First-principles data

When C6H10Cl4CuN8 (P21/c) is calculated with HSE06, the calculated smallest direct band-gap energy Eg,dir is 3.62 eV.

When ordered IrAsTe0.75Se0.25 (R3) is calculated with LDA (remark: doubtful), the orientationally averaged electronic relative permittivity εr,∞ is 19.64 and the n∞ (orientational average) is 4.432.

We ran r2SCAN on potassium copper sulfide (KCu4S3) (P4/mmm) and found that its average self-force constant of K is 27 N/m, its average self-force constant of Cu is 51 N/m and its average self-force constant of S is 110 N/m.

We ran SevenNet-l3i5 (machine-learned potential) on CaAgS2 (P4/mmm) and found that its K0 is 70 GPa.

When the Mn-Au compound MnAu4 (I4/m) is calculated with r2SCAN, the pressure shift rate of the highest-frequency vibrational mode is 3.3 cm-1/GPa, the mode Grüneisen parameter γ of the highest optical phonon is 2.90, the minimum Grüneisen coefficient of vibrational modes with wavenumbers of at least 50 cm-1 is 2.9 and the bulk modulus is 141 GPa.

We ran r2SCAN+rVV10 on a perovskite PrScO3(001)/cubic BaSnO3(110) junction and found that its work of separation is 3.19 J/m^2, its shortest nearest-neighbour distance across the interface is 2.07 Å and its interface dipole is -0.531 eV.

When Sr3Ir3Ga8 (Immm) is calculated with r2SCAN, the n(Ir 5d) per atom summed over filled states is 8.2, the band center ε_5d − EF of occupied Ir states is -2.57 eV, the n(Ga 4s) per atom summed over filled states is 1.2, the band center ε_4s − EF of occupied Ga states is -6.54 eV, the n(Ga 4p) per atom summed over filled states is 2.3 and the band center ε_4p − EF of occupied Ga states is -3.16 eV.

When melt-quenched amorphous Te39Ge37Sb14Se10 is calculated with r2SCAN+rVV10 (remark: a learned potential made the glass; this method failed its lab check; its conductivities tend to be low), the κAF at 600 K is 0.178 W m⁻¹ K⁻¹.

We ran HSE06 on GdB3O6 (P-1) and found that its atomic volume is 11.7 Å^3/atom. Measurements on GdB3O6 (C2/c) find a volume of 9.81 Å³/atom (diffraction).

When melt-quenched amorphous Al2O3-ZrO2 (38.7 mol% ZrO2, balance Al2O3) is calculated with r2SCAN (remark: a learned potential made the glass), the εs is 12.0.

When hafnium nickel arsenide (HfNiAs) (P63/mmc) is calculated with PBEsol, the formation energy per atom is -0.82 eV/atom.

When cesium rubidium beryllium oxide (Cs2Rb4Be2O5) (C2/m) is calculated with r2SCAN, the distance to the convex hull is 4 meV/atom, the cohesive energy is 3.77 eV/atom and the crystallographic density Dx is 4.44 g/cm3.

When the Tm-Fe-Sn compound TmFe6Sn6 (P6/mmm) is calculated with r2SCAN, the volume-specific absorption cross-section σ_abs/V of a small sphere in H₂O (400–700 nm) is 11 μm²/μm³ and the volume-specific absorption cross-section σ_abs/V of a small sphere in H₂O (700–1350 nm) is 4.3 μm²/μm³.

We ran r2SCAN on SrLaAuZn (P4mm) and found that its ρλ figure of merit along the worst transport axis is 40.0 ×10⁻¹⁶ Ω m².

When potassium strontium niobium fluoride (K2SrNb6F18) (R-3) is calculated with HSE06, the calculated smallest direct band-gap energy Eg,dir is 2.22 eV and the calculated energy gap including spin-orbit interaction is 2.21 eV.

We ran r2SCAN+U on lithium cobalt chromium oxide (LiCoCrO4) (C2/c) and found that its formation energy per atom is -1.80 eV/atom.